We ran PBEsol on lithium silver bromide (Li3AgBr4) in No. 221 and found that its G_VRH is 15.49 GPa, its VRH Young's modulus is 40.57 GPa, its enthalpy of mixing ΔH_mix from the Fm-3m end members AgBr and LiBr is 12.97 meV atom⁻¹, its ν (Hill average) is 0.309, its longitudinal acoustic velocity (polycrystalline average) is 3.575 km/s and its shear sound speed (polycrystalline) is 1.878 km/s.
We ran PBEsol on rhombohedral cadmium metatitanate and found that its G_VRH is 52.72 GPa, its VRH Young's modulus is 143.1 GPa, its elastic stiffness c11 is 289.8 GPa, its elastic stiffness c12 is 156.2 GPa, its elastic stiffness c13 is 108.5 GPa and its elastic stiffness c33 is 214.2 GPa. Measurements on CdTiO3 (perovskite, Pnma) find a shear modulus of 98 GPa (isotropic aggregate value).
We ran PBEsol on rutile germanium(IV) oxide ((001) biaxial strain, ε = +3%) and found that its G_VRH is 118.2 GPa, its VRH Young's modulus is 287.4 GPa, its elastic stiffness c11 is 209.9 GPa, its elastic stiffness c12 is 91.90 GPa and its elastic stiffness c13 is 133.2 GPa. When unstrained GeO2 (P42/mnm) is measured, the C11 is 337.2 GPa (single crystal, ultrasonics). When unstrained GeO2 (rutile structure, P42/mnm) is measured, the C12 is 188.2 GPa (298 K) and the C13 is 187.4 GPa (298 K). When unstrained GeO2 (tetragonal, P42/mnm) is measured, the shear modulus is 150 GPa (isotropic average) and the Young's modulus is 378 GPa.
When indium aluminum oxide (InAlO3) in No. 160 is calculated with PET-OMAD-S+D3(BJ) (machine-learned potential), the G_VRH is 87.81 GPa, the VRH Young's modulus is 229.6 GPa, the elastic stiffness c11 is 303.2 GPa, the elastic stiffness c12 is 162.9 GPa, the elastic stiffness c13 is 132.6 GPa and the elastic stiffness c33 is 324.8 GPa.
We ran PET-OMat-S+D3(BJ) (machine-learned potential) on Bi2Sb2S3Se3 in R3m and found that its G_VRH is 16.88 GPa, its VRH Young's modulus is 43.38 GPa, its elastic stiffness c11 is 71.45 GPa, its elastic stiffness c12 is 25.87 GPa, its elastic stiffness c13 is 21.69 GPa and its elastic stiffness c33 is 37.78 GPa.
When V3Mn3SnPb intermetallic in No. 187 (1/1 superlattice) is calculated with PET-OMat-S (machine-learned potential), the G_VRH is 54.29 GPa, the VRH Young's modulus is 138.6 GPa, the elastic stiffness c11 is 157.3 GPa, the elastic stiffness c12 is 69.42 GPa, the elastic stiffness c13 is 63.75 GPa and the elastic stiffness c33 is 233.6 GPa.
We ran PET-OMat-S (machine-learned potential) on V2CoNiSi2 in R3m and found that its G_VRH is 93.34 GPa, its VRH Young's modulus is 238.7 GPa, its elastic stiffness c11 is 308.5 GPa, its elastic stiffness c12 is 119.5 GPa, its elastic stiffness c13 is 112.7 GPa and its elastic stiffness c33 is 310.9 GPa.
When titanium molybdenum carbide (TiMoC) in No. 160 is calculated with SevenNet-0 (machine-learned potential), the G_VRH is 82.04 GPa, the VRH Young's modulus is 212.5 GPa, the elastic stiffness c11 is 297.9 GPa, the elastic stiffness c12 is 111.6 GPa, the elastic stiffness c13 is 116.2 GPa and the elastic stiffness c33 is 270.9 GPa.
When zinc-blende aluminum monophosphide in No. 216 is calculated with PBEsol, the G_VRH is 46.01 GPa, the VRH Young's modulus is 117.3 GPa, the elastic stiffness c11 is 127.9 GPa, the elastic stiffness c12 is 66.09 GPa and the elastic stiffness c44 is 60.05 GPa.
When scandium gallium aluminum nitride (ScGaAl2N4) in No. 99 (ε_[001] = +2%, uniaxial) is calculated with PBEsol, the G_VRH is 163.7 GPa, the VRH Young's modulus is 392.7 GPa, the elastic stiffness c11 is 502.8 GPa, the elastic stiffness c12 is 46.46 GPa and the elastic stiffness c13 is 143.1 GPa.
When cobalt monogermanide in No. 221 is calculated with MACE-MPA-0 (machine-learned potential), the G_VRH is 30.79 GPa, the VRH Young's modulus is 87.45 GPa, the elastic stiffness c11 is 215.0 GPa, the elastic stiffness c12 is 166.8 GPa, the elastic stiffness c44 is 36.26 GPa and the ν (Hill average) is 0.420.
We ran PBEsol on antifluorite sodium monosulfide and found that its G_VRH is 18.32 GPa, its VRH Young's modulus is 45.51 GPa, its elastic stiffness c11 is 55.26 GPa, its elastic stiffness c12 is 16.55 GPa and its elastic stiffness c44 is 17.66 GPa. Experimentally, it has a C11 of 81.4 GPa (antifluorite), a C12 of 33.4 GPa (antifluorite) and a C44 of 21.3 GPa (antifluorite).
We ran PET-OMAD-S (machine-learned potential) on Au in Fm-3m and found that its G_VRH is 17.57 GPa, its VRH Young's modulus is 50.86 GPa, its elastic stiffness c11 is 176.6 GPa, its elastic stiffness c12 is 152.9 GPa, its elastic stiffness c44 is 22.93 GPa and its ν (Hill average) is 0.447. As measured, it has a shear modulus of 27 GPa (polycrystal, pure, annealed), a Young's modulus of 79 GPa (fcc), a C11 of 186 GPa (fcc, single crystal, 298 K), a C12 of 157 GPa (fcc), a C44 of 42 GPa (fcc, 298 K) and a Poisson's ratio of 0.42.
When Al3N2As in No. 156 is calculated with PET-MAD-S 1.6 (machine-learned potential), the G_VRH is 59.93 GPa, the VRH Young's modulus is 156.3 GPa, the elastic stiffness c11 is 192.8 GPa, the elastic stiffness c12 is 74.75 GPa, the elastic stiffness c13 is 100.8 GPa and the elastic stiffness c33 is 289.8 GPa.
We ran PBEsol on potassium tetrafluoroargentate in No. 140 and found that its G_VRH is 10.45 GPa, its VRH Young's modulus is 27.59 GPa, its elastic stiffness c11 is 33.78 GPa, its elastic stiffness c12 is 15.81 GPa and its elastic stiffness c13 is 22.02 GPa.
When MgBNi3 in No. 221 is calculated with PET-OMAD-S (machine-learned potential), the G_VRH is 61.93 GPa, the VRH Young's modulus is 164.1 GPa, the elastic stiffness c11 is 331.6 GPa, the elastic stiffness c12 is 68.23 GPa, the elastic stiffness c44 is 35.36 GPa and the ν (Hill average) is 0.325.